Calculated properties

| Compound | Space group | Method | Result | measured |
|---|---|---|---|---|
| C7H10N6O8 | C2/c | HSE06 hybrid DFT | theoretical smallest direct gap 4.99 eV; theoretical band-gap energy (incl. SOC) 4.97 eV | - |
| strontium hafnium oxide | Cmcm | GW (G0W0@r²SCAN) | theoretical smallest direct gap 6.33 eV; spectral weight of the quasiparticle peak at the VBM 0.77; Z(CBM) 0.84; theoretical band-gap energy (incl. SOC) 6.29 eV; theoretical lowest direct energy gap with spin–orbit effects 6.29 eV | SrHfO3 (Pnma): band gap 6.1 eV (film, spectroscopic ellipsometry); SrHfO3 (cubic perovskite, Pm-3m): band gap 6.1 eV |
| ScC2O4N2H4F | P4/n | HSE06 hybrid DFT | theoretical smallest direct gap 6.19 eV; crystal density 1.88 g cm⁻³; energy relative to the most stable decomposition products -18 meV per atom | - |
| Na2O | Fm-3m | HSE06+D3 | theoretical smallest direct gap 3.82 eV | - |